Calculated properties

Task: estimate the PBEsol+DMFT result for MoSi5C6 [P3m1].
Answer: electronic heat capacity coefficient γ 4.09 mJ/(mol K²)

Task: estimate the r2SCAN result for V2Pd8Ga [C2/m].
Answer: energy above hull 50 meV/atom, cohesive energy 4.42 eV/atom, states at Fermi level 0.74 per eV per atom, unenhanced Sommerfeld coefficient 19.1 mJ/(mol K²) and density 10.54 g/cm³

Task: estimate the PBEsol+DMFT result for NbRh2Zn [I4/mmm] (+5.4% shear strain between [001] and [110]).
Answer: electronic heat capacity coefficient γ 3.904 mJ/(mol K²)

Task: estimate the r²SCAN+rVV10 result for La6In2NF [Fm-3m].
Answer: energy above hull 4 meV/atom, cohesive energy 4.93 eV/atom, states at Fermi level 0.58 per eV per atom, unenhanced Sommerfeld coefficient 13.7 mJ/(mol K²) and density 6.83 g/cm³

Task: estimate the r2SCAN result for Mg6SiO8 [Fm-3m].
Answer: isochoric heat capacity (50 K) 8 J/(mol K), isochoric heat capacity (100 K) 54 J/(mol K), isochoric heat capacity (200 K) 182 J/(mol K), isochoric heat capacity (298 K) 260 J/(mol K), isochoric heat capacity (600 K) 339 J/(mol K) and isochoric heat capacity (1000 K) 362 J/(mol K)

Q: What does r2SCAN give for ZrV4B2 [Cmmm]?
A: The energy above hull is 90 meV/atom, the cohesive energy is 5.73 eV/atom, the states at Fermi level is 0.51 per eV per atom, the unenhanced Sommerfeld coefficient is 8.47 mJ/(mol K²) and the density is 6.18 g/cm³.

Task: estimate the r2SCAN result for Zn2Pt2O7 [Fd-3m].
Answer: energy above hull 126 meV/atom, cohesive energy 3.94 eV/atom, states at Fermi level 0.57 per eV per atom, unenhanced Sommerfeld coefficient 14.7 mJ/(mol K²), density 8.86 g/cm³ and formation energy with spin-orbit coupling -0.851 eV/atom

Task: estimate the r2SCAN result for C40 TaSi2.
Answer: specific heat at 300 K 0.280 J/(g K) and electrons part of heat capacity 0.6 J/(mol K)

Task: estimate the r²SCAN+rVV10 result for AgInSiSe4 [I-4].
Answer: isochoric heat capacity (50 K) 67.2 J/(mol K), isochoric heat capacity (100 K) 115.5 J/(mol K), isochoric heat capacity (200 K) 150.5 J/(mol K), isochoric heat capacity (298 K) 162.4 J/(mol K), isochoric heat capacity (600 K) 171.5 J/(mol K) and isochoric heat capacity (1000 K) 173.6 J/(mol K)

Q: What does r2SCAN give for FeNi6Zn2 [P-62m]?
A: The energy above hull is 121 meV/atom, the cohesive energy is 4.00 eV/atom, the states at Fermi level is 0.65 per eV per atom, the unenhanced Sommerfeld coefficient is 13.77 mJ/(mol K²) and the density is 8.87 g/cm³.

Task: estimate the PBEsol+DMFT result for ScZrRh2 [P4/mmm].
Answer: electronic heat capacity coefficient γ 7.616 mJ/(mol K²)

Task: estimate the r²SCAN+rVV10 result for silicon-carbon-nitrogen-hydrogen glass (17 at.% Si, 65 at.% C, 11 at.% N and 7 at.% H, 2.891 g/cm3) (remark: a learned potential made the glass; the alloy has partly unmixed).
Answer: vibrational entropy at 300 K 0.779 k_B per atom and zero-point energy 155 meV/atom

Q: What does PBEsol+DMFT give for CrMoIr2 [P2/m]?
A: The electronic heat capacity coefficient γ is 9.592 mJ/(mol K²).

Q: What does r2SCAN give for La2CuAg3Al4 [P-4m2]?
A: The energy above hull is 52 meV/atom, the cohesive energy is 3.84 eV/atom, the states at Fermi level is 0.61 per eV per atom, the unenhanced Sommerfeld coefficient is 14.4 mJ/(mol K²) and the density is 6.18 g/cm³.

Task: estimate the PBEsol+DMFT result for SmFeSn [P4/nmm].
Answer: electronic heat capacity coefficient γ 43.02 mJ/(mol K²)

Q: What does PET-OMAD-S (machine-learned potential) give for L11 PtPd?
A: The entropy at 298.15 K is 74.62 J/(mol K).

Task: estimate the r2SCAN result for SrMg2Pd2 [I4/mmm].
Answer: energy above hull 29 meV/atom, cohesive energy 3.26 eV/atom, states at Fermi level 0.34 per eV per atom, unenhanced Sommerfeld coefficient 4.05 mJ/(mol K²) and density 5.25 g/cm³

Task: estimate the PBEsol result for rocksalt ZrC.
Answer: mean linear thermal expansion coefficient at 300 K 5.399 10⁻⁶/K, mean Grüneisen parameter at 300 K 1.562, heat capacity at constant pressure at 300 K 37.94 J/(mol K) and entropy at 298.15 K 33.06 J/(mol K)
In experiments on ZrC (Fm-3m), the linear thermal expansion coefficient is 6.6 10⁻⁶/K (polycrystal, 298 to 1273 K), the heat capacity is 37.8 J/(mol K) (B1) and the standard entropy is 33.3 J/(mol K) (298 K).

Q: What does PBEsol+DMFT give for rock-salt NbC [Fm-3m] (-0.8% biaxial strain in the (110) plane)?
A: The electronic heat capacity coefficient γ is 1.784 mJ/(mol K²).
Experiment gives unstrained NbC (Fm-3m) a Sommerfeld coefficient of 2.6 mJ/(mol K²) (low-temperature specific heat).

Task: estimate the PET-OMAD-S (machine-learned potential) result for InPO4 [I4_1/amd].
Answer: mean linear thermal expansion coefficient at 300 K 6.892 10⁻⁶/K, thermal expansion coefficient across the c axis at 300 K 8.042 10⁻⁶/K, thermal expansion coefficient along the c axis at 300 K 4.591 10⁻⁶/K, mean Grüneisen parameter at 300 K 1.119, heat capacity at constant pressure at 300 K 103.02 J/(mol K) and entropy at 298.15 K 102.12 J/(mol K)

Task: estimate the r2SCAN result for La3Zn4Si2 [C2/m].
Answer: energy above hull 21 meV/atom, cohesive energy 3.60 eV/atom, states at Fermi level 0.62 per eV per atom, unenhanced Sommerfeld coefficient 13.23 mJ/(mol K²) and density 5.92 g/cm³

Task: estimate the PBEsol+DMFT result for MnFe3Ni [R3m].
Answer: electronic heat capacity coefficient γ 36.060 mJ/(mol K²)

Q: What does r2SCAN give for Sc4CoPd [C2/c]?
A: The energy above hull is 55 meV/atom, the cohesive energy is 4.53 eV/atom, the states at Fermi level is 0.78 per eV per atom, the unenhanced Sommerfeld coefficient is 10.98 mJ/(mol K²) and the density is 4.78 g/cm³.

Q: What does r²SCAN+rVV10 give for InZrS2 [R-3m]?
A: The energy above hull is 43 meV/atom, the cohesive energy is 5.01 eV/atom, the states at Fermi level is 0.44 per eV per atom, the unenhanced Sommerfeld coefficient is 4.16 mJ/(mol K²) and the density is 4.62 g/cm³.

Task: estimate the r2SCAN result for Hf5Mn4Zn [P4/mmm].
Answer: energy above hull 111 meV/atom, cohesive energy 4.68 eV/atom, states at Fermi level 0.86 per eV per atom, unenhanced Sommerfeld coefficient 20.3 mJ/(mol K²), density 11.44 g/cm³ and formation energy with spin-orbit coupling -0.075 eV/atom

Task: estimate the PBEsol+DMFT result for PdNb2Se6 [C2/m].
Answer: electronic heat capacity coefficient γ 4.428 mJ/(mol K²)

Q: What does r2SCAN give for Sr2HfIrO6 [Fm-3m]?
A: The energy above hull is 14 meV/atom, the cohesive energy is 6.15 eV/atom, the states at Fermi level is 0.31 per eV per atom, the unenhanced Sommerfeld coefficient is 7.2 mJ/(mol K²), the density is 8.18 g/cm³ and the formation energy with spin-orbit coupling is -2.753 eV/atom.

Task: estimate the r2SCAN result for Mg6Rh5Zn [Immm].
Answer: energy above hull 0.0 meV/atom, cohesive energy 3.72 eV/atom, states at Fermi level 0.34 per eV per atom, unenhanced Sommerfeld coefficient 9.5 mJ/(mol K²) and density 6.71 g/cm³

Task: estimate the r2SCAN result for cubanite (CuFe2S3) [Pnma].
Answer: isochoric heat capacity (50 K) 36.0 J/(mol K), isochoric heat capacity (100 K) 75.6 J/(mol K), isochoric heat capacity (200 K) 118.8 J/(mol K), isochoric heat capacity (298 K) 133.8 J/(mol K), isochoric heat capacity (600 K) 145.2 J/(mol K) and isochoric heat capacity (1000 K) 148.2 J/(mol K)

Q: What does PBEsol+DMFT give for TiNi3Al2 [P4/mmm]?
A: The electronic heat capacity coefficient γ is 14.676 mJ/(mol K²).

Q: What does PBEsol+DMFT give for NiSi2 [Fm-3m] (uniaxially strained by +3% along [110])?
A: The electronic heat capacity coefficient γ is 2.118 mJ/(mol K²).

Q: What does r2SCAN give for double perovskite Sr2CuWO6?
A: The isochoric heat capacity (50 K) is 43 J/(mol K), the isochoric heat capacity (100 K) is 101 J/(mol K), the isochoric heat capacity (200 K) is 168 J/(mol K), the isochoric heat capacity (298 K) is 201 J/(mol K), the isochoric heat capacity (600 K) is 234 J/(mol K) and the isochoric heat capacity (1000 K) is 244 J/(mol K).